DFT results

According to MACE-MPA-0 (machine-learned potential), ScNbSi (P4/nmm) has a volume of 18.4 Å³ per atom.

At the r2SCAN level, Ti2FeCoPt2Al2 (P-4m2, tetragonal) shows a field gradient Vzz (Co) of 0.16 ×10²¹ V/m², a field gradient's asymmetry (Co) of 0.00, a quadrupole coupling size (Co) of 1.62 MHz, a highest NQR line (Co) of 0.347 MHz, a field gradient Vzz (Al) of -0.28 ×10²¹ V/m² and a field gradient's asymmetry (Al) of 0.73.

According to dielectric-dependent PBE0, the Ba2Y2O5/GaN interface (remark: a learned potential made the glass) has a calculated insulator gap of 4.51 eV.

At the r2SCAN level, BaSrSc2F10 (C2, monoclinic) (remark: doubtful) shows a hole mass (harmonic mean over directions) of 8.843 m_e.

At the r2SCAN level, La2Pd6Cu (C2/m) shows a bulk modulus of 118 GPa.

According to r2SCAN, Co2Pt (C2/m) has a magnetisation of 1.35 T and a spin polarisation at Fermi level of -68 %.

According to r2SCAN+rVV10, C15H14ClCuN3O6 (P-1) has an energy above hull of 374 meV/atom, a cohesive energy of 4.85 eV/atom and a density of 1.83 g/cm³.

At the r2SCAN with HSE06 band edges level, a missing Sr atom (v(Sr)) in SrSc2S4 (Pnma, orthorhombic) (under the most favorable growth conditions for the defect) shows a formation energy with Fermi level in mid gap of 0.44 eV.

According to r2SCAN+rVV10, LaCu2Sb2O4Te2 (I4/mmm, tetragonal) has a bulk modulus of 63 GPa.

At the r2SCAN level, CeFe3B2 (Cmmm) shows a permittivity at 633 nm (ε1) of -0.87 and a permittivity at 633 nm (ε2) of 24.

According to r2SCAN, Ag5Zn6Al (C2/m, monoclinic) has an interband ε2 (3 eV) of 8.8 and an interband ε2 (5 eV) of 3.0.

At the r2SCAN level, TiNbWIr (F-43m, cubic) shows a nearest neighbours (Nb–Ir) of 2.74 Å, a nearest neighbours (Nb–W) of 2.74 Å and a nearest neighbours (Ti–W) of 2.74 Å.

According to r2SCAN+rVV10, La4Ti3O12 (01-12) on an InSe (0001) [P63/mmc] substrate has a work of separation of 0.354 J/m², a shortest distance across of 3.08 Å and an interface dipole of -0.280 eV.

According to PBEsol, Hf4Zn2Sn5 (P2/m, monoclinic) has a lowest optical phonon at the zone centre (negative if imaginary) of 43.73 cm⁻¹.

According to r2SCAN, Zr2Cu2In (P42/mnm, tetragonal) has a mean phonon frequency (Zr) of 153 cm-1, a mean phonon frequency (Cu) of 163 cm-1 and a mean phonon frequency (In) of 116 cm-1.

At the HSE06 with spin–orbit coupling level, holes in Na2BO2(OH) (Pnma, orthorhombic) shows a Seebeck coefficient at 600 K (doping 1e+18 per cm³) of 794 μV/K, a Seebeck coefficient at 600 K (doping 1e+19 per cm³) of 596 μV/K, a Seebeck coefficient at 600 K (doping 1e+20 per cm³) of 398 μV/K and a Seebeck coefficient at 600 K (doping 1e+21 per cm³) of 200 μV/K.

According to r2SCAN+D3(BJ), Nb2ZrSeTe5 (P3m1, trigonal) has a density of states within about 0.2 eV of the Fermi level of 0.603 states/eV per atom.

At the r2SCAN level, Mg7Zn3 (C2/m, monoclinic) shows an elastic constant (C11) of 65.8 GPa, an elastic constant (C12) of 41.6 GPa, an elastic constant (C13) of 34.7 GPa, an elastic constant (C22) of 88.6 GPa, an elastic constant (C23) of 24.8 GPa and an elastic constant (C33) of 68.5 GPa.

At the r2SCAN level, Ag8Ga3 (C2/m, monoclinic) shows a states at the Fermi level per eV per atom of its element (Ag 4d) of 0.048, a states at the Fermi level per eV per atom of its element (Ga 4s) of 0.11 and a states at the Fermi level per eV per atom of its element (Ga 4p) of 0.42.

At the r2SCAN level, Ag2In2Ga (C2/m, monoclinic) shows a width of hyperbolic range of 0.00 eV and a mean interband ε2 from 800 to 2500 nm of 57.

According to r2SCAN, NaHg6Tl (P4/mmm, tetragonal) has a calculated band gap of 0.00 eV.

At the PET-MAD-S 1.6+D3(BJ) (machine-learned potential) level, SrRu2O6 (P-31m, trigonal) (remark: without LO-TO splitting) shows a highest zone-center phonon of 660 cm⁻¹. When SrRu2O6 (P-31m) is measured, the highest zone-centre phonon is 632.5 cm⁻¹ (layered hexagonal, Ru honeycomb, powder, 300 K, polarized Raman).

At the HSE06 level, Na2NiRh2Se6 (C2/m, monoclinic) shows a calculated least direct gap of 1.09 eV, a calculated band gap with spin-orbit coupling of 0.65 eV and a calculated least direct gap with spin-orbit coupling of 0.95 eV.

At the r2SCAN level, ZrIr (P21/m, monoclinic) shows a resistivity times mean free path along worst axis of 19.7 ×10⁻¹⁶ Ω m².

At the r2SCAN+U level, K2Tl3PuO6 (C2/m, monoclinic) shows a largest spin moment within a sphere of 1.21 μB.

According to HSE06, Mg2ScCr3Se8 (R-3m, rhombohedral) has a calculated least direct gap of 2.19 eV and a calculated band gap with spin-orbit coupling of 1.74 eV.

According to r2SCAN, Hf5MnCo4 (P4/mmm, tetragonal) has a states at the Fermi level per eV per atom of its element (Hf 5d) of 0.42, a states at the Fermi level per eV per atom of its element (Mn 3d) of 0.79 and a states at the Fermi level per eV per atom of its element (Co 3d) of 0.18.

According to r2SCAN, YBiO4 (P21/c) (at 300 K) has a cubic forces at classical thermal displacements percent of harmonic of 15, a four phonon percent of heat carrying phonons scattering of 13 and a tunnelling percent of conductivity of 14.

At the r2SCAN+U level, BaSr2Cr2O8 (C2) shows a Curie temperature of 19 K, a mean field temperature of 45 K, a Curie Weiss temperature of 45 K, a magnon bandwidth of 43 meV, a spin wave stiffness of 44 meV Å² and an exchange stiffness of 0.19 pJ/m.

At the PBEsol level, CsLi2Cl2I (P21/m, monoclinic) shows a shear modulus (Hill average) of 3.38 GPa, a Young's modulus (Hill average) of 8.95 GPa, a Poisson's ratio (Hill average) of 0.324, a longitudinal speed of sound in a polycrystal of 2.038 km/s and a transverse speed of sound in a polycrystal of 1.041 km/s.

At the BEEF-vdW level, CoIrAg (I4mm, tetragonal) (lattice parameters set to CoNiAg values) shows a magnetic moment of 0.66 μB per atom.

According to optB88-vdW, a CoPtNiSi3(11-20) slab (R3m, rhombohedral) (5.6 Å thick layer) (remark: doubtful: it includes the strain energy of another functional's geometry) has a surface energy of 1.74 J/m².